First-principles data

CaFe2PN (space group Cmcm) / r2SCAN / heat capacity C_v at 50 K: 11.0 J/(mol K) / heat capacity C_v at 100 K: 45.0 J/(mol K) / heat capacity C_v at 200 K: 87.5 J/(mol K) / heat capacity C_v at 298 K: 104.0 J/(mol K) / heat capacity C_v at 600 K: 118.5 J/(mol K) / heat capacity C_v at 1000 K: 122.5 J/(mol K)
Nb3Si (space group I-4) / r2SCAN / energy above the hull (EAH): 47 meV/atom / atomization energy per atom: 6.44 eV atom⁻¹ / N(E_F): 0.69 per eV per atom / band-structure Sommerfeld coefficient γ_band: 6.48 mJ/(mol K²) / crystallographic density D_x: 7.47 g cm⁻³; vs lab value: Nb3Si (A15, Pm-3n): Sommerfeld coefficient = 24 mJ/(mol K²); Nb3Si (Ni3P type): density = 7.3 g/cm³
Zr3Au (space group P4/mmm) / r2SCAN / lowest q = 0 optical phonon frequency ν_opt (minus sign if imaginary): 80.04 1/cm / direction-averaged CLTE at 300 K: 9.210 ppm/°C / Gruneisen gamma at 300 K: 1.659 / heat capacity at constant pressure (300 K): 99.92 J/(mol K) / S at 298.15 K: 165.68 J/(mol K)
La15YIn4 (space group P4/mmm) / r2SCAN / energy above the hull (EAH): 16 meV/atom / atomization energy per atom: 3.93 eV atom⁻¹ / N(E_F): 1.22 per eV per atom / band-structure Sommerfeld coefficient γ_band: 57.4 mJ/(mol K²) / crystallographic density D_x: 6.50 g cm⁻³
Ta4PdPt5 (space group Amm2) / PBEsol+DMFT / γ_el: 13.53 mJ/(mol K²)
aluminum titanate (Al2TiO5) (space group C2/c) / a learned potential, harmonic, on a structure that the potential relaxed and DFT didn't / ω_upper/ω_lower of the lowest phonon gap (MLIP, 1 if none): 1 / zero-point energy from a machine-learned potential: 85.5 meV/atom / vibrational entropy at 298 K by a learned potential: 100.8 J/(mol K); vs lab value: Al2TiO5 (Cmcm): standard entropy = 109.62 J/(mol K) (298 K)
Ba2LaZn (space group P4mm) / r2SCAN / energy above the hull (EAH): 60 meV/atom / atomization energy per atom: 2.47 eV atom⁻¹ / N(E_F): 0.70 per eV per atom / band-structure Sommerfeld coefficient γ_band: 6.60 mJ/(mol K²) / crystallographic density D_x: 4.59 g cm⁻³
Cs2BiCu3F12 (space group R-3m) / r2SCAN / energy above the hull (EAH): 29 meV/atom / atomization energy per atom: 3.72 eV atom⁻¹ / N(E_F): 0.10 per eV per atom / band-structure Sommerfeld coefficient γ_band: 4.1 mJ/(mol K²) / crystallographic density D_x: 5.13 g cm⁻³ / formation energy with SOC: -2.247 eV atom⁻¹
La3Fe2 (space group C2/m) / r2SCAN / energy above the hull (EAH): 214 meV/atom / atomization energy per atom: 4.01 eV atom⁻¹ / N(E_F): 0.99 per eV per atom / band-structure Sommerfeld coefficient γ_band: 11.70 mJ/(mol K²) / crystallographic density D_x: 6.27 g cm⁻³
Nb2NiS5 (space group C2/m) / r2SCAN / energy above the hull (EAH): 45 meV/atom / atomization energy per atom: 5.06 eV atom⁻¹ / N(E_F): 0.36 per eV per atom / band-structure Sommerfeld coefficient γ_band: 6.72 mJ/(mol K²) / crystallographic density D_x: 4.60 g cm⁻³
Ti2Cr2C3 (space group C2/m) / PBEsol+DMFT / γ_el: 15.820 mJ/(mol K²)
HfTaNb2 (space group Fm-3m) / r2SCAN / energy above the hull (EAH): 87 meV/atom / atomization energy per atom: 6.71 eV atom⁻¹ / N(E_F): 1.67 per eV per atom / band-structure Sommerfeld coefficient γ_band: 15.80 mJ/(mol K²) / crystallographic density D_x: 11.99 g cm⁻³ / formation energy with SOC: 0.078 eV atom⁻¹
BaEuAg2As2 (space group P-3m1) / r2SCAN+rVV10 / energy above the hull (EAH): 0.0 meV/atom / atomization energy per atom: 3.78 eV atom⁻¹ / N(E_F): 0.08 per eV per atom / band-structure Sommerfeld coefficient γ_band: 1.08 mJ/(mol K²) / crystallographic density D_x: 7.20 g cm⁻³
BaY(BO3)2 (space group C2/c) / r2SCAN / energy above the hull (EAH): 103 meV/atom / atomization energy per atom: 6.50 eV atom⁻¹ / N(E_F): 0.25 per eV per atom / band-structure Sommerfeld coefficient γ_band: 5.8 mJ/(mol K²) / crystallographic density D_x: 4.27 g cm⁻³
YRh2Sn (space group I4/mmm), shear strain of +4.5% between the [110] and [001] directions / PBEsol+DMFT / γ_el: 3.776 mJ/(mol K²)
Mg3Rh (space group Pmmn) / r2SCAN / energy above the hull (EAH): 36 meV/atom / atomization energy per atom: 2.95 eV atom⁻¹ / N(E_F): 0.40 per eV per atom / band-structure Sommerfeld coefficient γ_band: 3.76 mJ/(mol K²) / crystallographic density D_x: 4.21 g cm⁻³
amorphous Al0.55La0.29Nb0.16O1.66 / r2SCAN+rVV10 (remark: a learned potential made the glass) / phonon contribution to the entropy at 300 K: 2.20 k_B per atom / zero-point energy: 76.3 meV/atom
NiAuSn (space group I4/mmm), -1.5% uniaxial deformation along [100] / PBEsol+DMFT / γ_el: 6.222 mJ/(mol K²)
CuCrIrO6 (space group P-31c) / r2SCAN / energy above the hull (EAH): 154 meV/atom / atomization energy per atom: 4.63 eV atom⁻¹ / N(E_F): 0.17 per eV per atom / band-structure Sommerfeld coefficient γ_band: 3.69 mJ/(mol K²) / crystallographic density D_x: 7.31 g cm⁻³ / formation energy with SOC: -1.137 eV atom⁻¹
4H-silver / r2SCAN with the coupling to phonons / linear specific heat coefficient γ_el (r2SCAN, incl. any SOC correction): 0.72 mJ/(mol K²); vs lab value: Ag (Fm-3m): Sommerfeld coefficient = 0.64 mJ/(mol K²) (below 3 K, from the heat capacity)
Th2N2Se (space group P-3m1) / r2SCAN / S_vib(50 K): 14.0 J/(mol K) / S_vib(100 K): 46.5 J/(mol K) / S_vib(200 K): 100.5 J/(mol K) / S_vib(298 K): 141.0 J/(mol K) / S_vib(600 K): 221.0 J/(mol K) / S_vib(1000 K): 283.0 J/(mol K)
HfWTi2O8 (010) surface (space group Cmmm), 10.0 Å thick film / PBEsol+DMFT / γ_el: 28.55 mJ/(mol K²)
HfNbCGe (space group P-3m1), (11-20) in-plane biaxial strain of +1.2% / PBEsol+DMFT / γ_el: 3.452 mJ/(mol K²)
TiVCP (space group P-6m2) / r2SCAN / energy above the hull (EAH): 0.0 meV/atom / atomization energy per atom: 6.06 eV atom⁻¹ / N(E_F): 0.33 per eV per atom / band-structure Sommerfeld coefficient γ_band: 3.08 mJ/(mol K²) / crystallographic density D_x: 5.01 g cm⁻³
Y2Co2Te (space group P63/mmc) / r2SCAN / energy above the hull (EAH): 0.0 meV/atom / atomization energy per atom: 4.73 eV atom⁻¹ / N(E_F): 0.36 per eV per atom / band-structure Sommerfeld coefficient γ_band: 4.30 mJ/(mol K²) / crystallographic density D_x: 6.29 g cm⁻³ / formation energy with SOC: -0.733 eV atom⁻¹
ZrTi5Fe4Cu2 (space group I4/mmm) / PBEsol+DMFT / γ_el: 26.23 mJ/(mol K²)
Ca3MnN3 (space group Cmcm) / r2SCAN / heat capacity C_v at 50 K: 16.1 J/(mol K) / heat capacity C_v at 100 K: 60.9 J/(mol K) / heat capacity C_v at 200 K: 116.2 J/(mol K) / heat capacity C_v at 298 K: 140.0 J/(mol K) / heat capacity C_v at 600 K: 163.8 J/(mol K) / heat capacity C_v at 1000 K: 170.8 J/(mol K)
Nd7Pt3 (space group P63mc) / r2SCAN (remark: 4f levels left out) / energy above the hull (EAH): 0.0 meV/atom / N(E_F): 1.09 per eV per atom / band-structure Sommerfeld coefficient γ_band: 25.7 mJ/(mol K²) / crystallographic density D_x: 9.14 g cm⁻³ / formation energy with SOC: -0.808 eV atom⁻¹
Fe3InSn2 (space group P6/mmm), under 4 GPa / PBEsol+DMFT / γ_el: 190.20 mJ/(mol K²)
Rb2HgO2 (space group I4/mmm) / r2SCAN / heat capacity C_v at 50 K: 56.0 J/(mol K) / heat capacity C_v at 100 K: 85.0 J/(mol K) / heat capacity C_v at 200 K: 104.5 J/(mol K) / heat capacity C_v at 298 K: 113.0 J/(mol K) / heat capacity C_v at 600 K: 121.0 J/(mol K) / heat capacity C_v at 1000 K: 123.5 J/(mol K)
FeB2O4 (space group P-1) / r2SCAN+U / S_vib(50 K): 2.1 J/(mol K) / S_vib(100 K): 12.6 J/(mol K) / S_vib(200 K): 43.4 J/(mol K) / S_vib(298 K): 75.6 J/(mol K) / S_vib(600 K): 160.3 J/(mol K) / S_vib(1000 K): 239.4 J/(mol K)
SrRuRhSi2 (100) surface (space group I-4m2), 4.2 Å thick film / PBEsol+DMFT / γ_el: 10.330 mJ/(mol K²)